SrCu2Si2 [I4/mmm, no. 139]; DFT (LDA); mean density of states in a window of roughly ±0.2 eV centred on E_F: 0.316 states/eV per atom
TiRhCuAl [P4mm]; DFT (LDA); mean density of states in a window of roughly ±0.2 eV centred on E_F: 0.762 states/eV per atom; average electron speed at the Fermi level: 3.189 10⁵ m/s
ZrRuCoSi2 [I-4m2, no. 119]; DFT-r2SCAN (remark: doubtful: the average over energy may be far from the value at the Fermi level itself, and can even change the other way); mean density of states in a window of roughly ±0.2 eV centred on E_F: 0.433 states/eV per atom
TaMoN2 [Imm2, no. 44]; DFT (LDA); mean density of states in a window of roughly ±0.2 eV centred on E_F: 0.340 states/eV per atom; average electron speed at the Fermi level: 5.095 10⁵ m/s
TiTaSi2 [P4/mmm, no. 123], cell parameters taken from TiTaAl2; DFT-PBE; mean density of states in a window of roughly ±0.2 eV centred on E_F: 0.651 states/eV per atom
LaAg [Pm-3m, no. 221]; DFT-PBE; mean density of states in a window of roughly ±0.2 eV centred on E_F: 1.114 states/eV per atom; average electron speed at the Fermi level: 4.365 10⁵ m/s
WGeSi [I4mm, no. 107]; revPBE; mean density of states in a window of roughly ±0.2 eV centred on E_F: 0.146 states/eV per atom
MgPd3 [Pm-3m, no. 221], cell parameters taken from LaPd3; DFT-PBEsol; mean density of states in a window of roughly ±0.2 eV centred on E_F: 1.062 states/eV per atom; average electron speed at the Fermi level: 2.814 10⁵ m/s; intraband plasma frequency ω_p (isotropic average): 5.244 eV; ⟨ρλ⟩ (orientational average): 9.440 10⁻¹⁶ Ω m²
TiRu3Al2 [P-3m1, no. 164]; PW91; mean density of states in a window of roughly ±0.2 eV centred on E_F: 0.619 states/eV per atom
hexagonal TaB2; DFT-r2SCAN; mean density of states in a window of roughly ±0.2 eV centred on E_F: 0.323 states/eV per atom; average electron speed at the Fermi level: 9.093 10⁵ m/s; Voigt–Reuss–Hill shear modulus: 208.3 GPa; VRH-averaged elastic modulus E: 512.5 GPa; elastic tensor component C11: 624.2 GPa; elastic tensor component C12: 151.9 GPa; vs expt.: shear modulus = 228 GPa (powder), Young's modulus = 551 GPa
fcc Au, at a pressure of 1.5 GPa; MS2; mean density of states in a window of roughly ±0.2 eV centred on E_F: 0.279 states/eV per atom; average electron speed at the Fermi level: 13.56 10⁵ m/s
TaNbCN(010) slab [Pmm2, no. 25], 11.0 Å thick; DFT-r2SCAN; mean density of states in a window of roughly ±0.2 eV centred on E_F: 0.355 states/eV per atom
CsCl-type ScAg, ε_[001] = +3%, uniaxial; DFT-r2SCAN; mean density of states in a window of roughly ±0.2 eV centred on E_F: 0.724 states/eV per atom; average electron speed at the Fermi level: 5.090 10⁵ m/s; intraband plasma frequency ω_p (isotropic average): 5.327 eV; basal-plane Drude plasma energy ħω_p: 5.250 eV; ω_p ∥ c: 5.478 eV; ⟨ρλ⟩ (orientational average): 10.06 10⁻¹⁶ Ω m²
NiAs-type NiS; DFT-r2SCAN; mean density of states in a window of roughly ±0.2 eV centred on E_F: 0.604 states/eV per atom; average electron speed at the Fermi level: 3.643 10⁵ m/s; intraband plasma frequency ω_p (isotropic average): 4.618 eV; basal-plane Drude plasma energy ħω_p: 3.976 eV; ω_p ∥ c: 5.690 eV; ⟨ρλ⟩ (orientational average): 10.83 10⁻¹⁶ Ω m²
Ag2O [P-3m1, no. 164], cell parameters taken from Ti2O; DFT-PBE; mean density of states in a window of roughly ±0.2 eV centred on E_F: 0.520 states/eV per atom; average electron speed at the Fermi level: 4.673 10⁵ m/s
Ti2TaC2N [P-3m1]; DFT-r2SCAN; mean density of states in a window of roughly ±0.2 eV centred on E_F: 0.329 states/eV per atom